| Formula | Space group | System | Method | Remark | Result | lab value |
|---|---|---|---|---|---|---|
| monoclinic Ba2Y2S5 | P2_1/m, #11 | - | HSE06 hybrid DFT | - | calculated smallest direct band-gap energy Eg,dir 2.18 eV; density 4.15 g cm⁻³ | - |
| rhombohedral CaAl2O(BO3)2 | R-3c, #167 | - | HSE06 hybrid DFT | - | calculated smallest direct band-gap energy Eg,dir 6.59 eV | - |
| monoclinic CdP4 | P2_1/c, #14 | on the r2SCAN structure | mTASK | - | calculated smallest direct band-gap energy Eg,dir 1.39 eV | band gap = 0.91 eV |
| cubic MgS | F-43m, #216 | - | HSEsol | - | calculated smallest direct band-gap energy Eg,dir 4.45 eV | - |
| PbHfS3 | Pnma | - | HSE06 hybrid DFT | - | calculated smallest direct band-gap energy Eg,dir 1.92 eV; calculated energy gap including spin-orbit interaction 1.62 eV | - |
| monoclinic LuTa3O9 | P2_1/m, #11 | - | HSE06 hybrid DFT | - | calculated smallest direct band-gap energy Eg,dir 5.11 eV; calculated energy gap including spin-orbit interaction 4.93 eV | - |
| monoclinic Rb2Nd2HfS6 | C2/m, #12 | - | HSE06 hybrid DFT | 4f levels left out | calculated smallest direct band-gap energy Eg,dir 3.15 eV; calculated energy gap including spin-orbit interaction 2.91 eV; calculated lowest direct energy gap with spin–orbit effects 3.14 eV | - |
| K2ZnPu3O12 | P-1 | - | r2SCAN meta-GGA | - | calculated smallest direct band-gap energy Eg,dir 0.93 eV; calculated energy gap including spin-orbit interaction 0.67 eV | - |
| tetragonal Li3NbO4 | I4/mmm, #139 | - | HSE06 hybrid DFT | - | calculated smallest direct band-gap energy Eg,dir 2.69 eV; calculated energy gap including spin-orbit interaction 2.61 eV | - |
| C11H10ClN3O | P-1 | - | r²SCAN+rVV10 | - | calculated smallest direct band-gap energy Eg,dir 3.57 eV | - |
| La3CrN5 | I4/mcm | - | HSE06 hybrid DFT | - | calculated smallest direct band-gap energy Eg,dir 1.29 eV; calculated energy gap including spin-orbit interaction 1.21 eV | - |
| trigonal NaAsTeO6 | P-31c, #163 | - | r2SCAN meta-GGA | - | calculated smallest direct band-gap energy Eg,dir 3.77 eV; calculated energy gap including spin-orbit interaction 3.59 eV | - |
| C12H18Cl2N2O2 | P-1 | - | HSE06 hybrid DFT | - | calculated smallest direct band-gap energy Eg,dir 4.03 eV; calculated energy gap including spin-orbit interaction 3.97 eV | - |
| triclinic C24H16FeN10Se2 | P-1, #2 | - | HSE06 hybrid DFT | - | calculated smallest direct band-gap energy Eg,dir 2.46 eV; calculated energy gap including spin-orbit interaction 2.45 eV | - |
| rhombohedral RbScTe2 | R-3m, #166 | - | HSE06 hybrid DFT | - | calculated smallest direct band-gap energy Eg,dir 2.27 eV; calculated energy gap including spin-orbit interaction 1.28 eV | - |
| rhombohedral K2IBr | R-3m, #166 | - | HSE06 hybrid DFT | - | calculated smallest direct band-gap energy Eg,dir 4.92 eV; calculated energy gap including spin-orbit interaction 4.59 eV; calculated lowest direct energy gap with spin–orbit effects 4.59 eV | - |
| orthorhombic perovskite SrPbO3 | - | on the r2SCAN structure | r²SCANh | - | calculated smallest direct band-gap energy Eg,dir 1.44 eV | band gap = 1.76 eV (optical) |
| orthorhombic Au3NbTe4 | Fmm2, #42 | - | HSE06 hybrid DFT | - | calculated smallest direct band-gap energy Eg,dir 1.31 eV | - |
| orthorhombic Pb2TiO6 | Pbcn, #60 | - | r²SCAN+rVV10 | - | calculated smallest direct band-gap energy Eg,dir 1.24 eV | - |
| Ba2PaOsO8 | P-1 | - | r2SCAN meta-GGA | - | calculated smallest direct band-gap energy Eg,dir 0.54 eV; calculated energy gap including spin-orbit interaction 0.45 eV | - |
| Ba2IrO5 | Pnma | - | HSE06 hybrid DFT | - | calculated smallest direct band-gap energy Eg,dir 2.08 eV | - |
| tetragonal NdVO4 | - | on the r2SCAN structure | HSE06 hybrid DFT | 4f levels left out | calculated smallest direct band-gap energy Eg,dir 4.52 eV | optical gap = 3.72 eV (zircon, single crystal, 298 K, direct, optical absorption) |
| trigonal Tl3TbAs2O6 | P-3m1, #164 | - | HSE06 hybrid DFT | 4f levels left out | calculated smallest direct band-gap energy Eg,dir 3.52 eV; calculated energy gap including spin-orbit interaction 3.23 eV; calculated lowest direct energy gap with spin–orbit effects 3.34 eV | - |
| monoclinic Tl2CdBr8 | C2/m, #12 | - | HSE06 hybrid DFT | - | calculated smallest direct band-gap energy Eg,dir 2.28 eV; calculated energy gap including spin-orbit interaction 2.17 eV; calculated lowest direct energy gap with spin–orbit effects 2.17 eV | - |
| alpha-PbO2-type SnO2 | Pbcn, #60 | - | HSE06 hybrid DFT | - | calculated smallest direct band-gap energy Eg,dir 3.22 eV; density 7.07 g cm⁻³ | SnO2 (Pbcn): band gap = 3.74 eV (film, optical transmission); SnO2 (cassiterite, P42/mnm): density = 7 g/cm³ (synthetic) |
| tetragonal MnGeON | P4/nmm, #129 | - | HSE06 hybrid DFT | - | calculated smallest direct band-gap energy Eg,dir 0.89 eV | - |
| orthorhombic Li3RuCl8 | C222, #21 | - | r2SCAN meta-GGA | - | calculated smallest direct band-gap energy Eg,dir 0.31 eV | - |
| rhombohedral K2BaHgCl6 | R3, #146 | - | HSE06 hybrid DFT | - | calculated smallest direct band-gap energy Eg,dir 4.58 eV; calculated energy gap including spin-orbit interaction 4.30 eV; calculated lowest direct energy gap with spin–orbit effects 4.55 eV | - |
| cubic Ra2NiWO6 | Fm-3m, #225 | - | HSE06 hybrid DFT | - | calculated smallest direct band-gap energy Eg,dir 4.61 eV; calculated energy gap including spin-orbit interaction 4.32 eV | - |
| triclinic Na3Th(PO4)(P2O7) | P-1, #2 | - | HSE06 hybrid DFT | - | calculated smallest direct band-gap energy Eg,dir 7.18 eV; calculated energy gap including spin-orbit interaction 7.05 eV; calculated lowest direct energy gap with spin–orbit effects 7.18 eV | - |
| tetragonal DyVO4 | P4/nbm, #125 | - | HSE06 hybrid DFT | 4f levels left out | calculated smallest direct band-gap energy Eg,dir 3.75 eV | DyVO4 (I41/amd): band gap = 3.72 eV (powder, diffuse reflectance) |
| monoclinic CN2S2Cl2 | P2_1/m, #11 | - | r²SCAN+D4 | - | calculated smallest direct band-gap energy Eg,dir 1.33 eV | - |